First-principles data

## BaLa2ScO5 (Immm)
r2SCAN results
volume: 16 Å³/atom

## Th2Ag (I4/mcm)
r2SCAN results
volume: 28 Å³/atom
experiment: volume 28.06 Å³/atom (diffraction)

## 2H-BaNiO3 (P63/mmc), +1% biaxial strain in the (0001) plane
HSE06 results
volume: 13 Å³/atom
experiment: unstrained BaNiO3 (P63/mmc): volume 13.20 Å³/atom (diffraction)

## Mg2ZrZn (Pmmm)
r2SCAN results
volume: 20 Å³/atom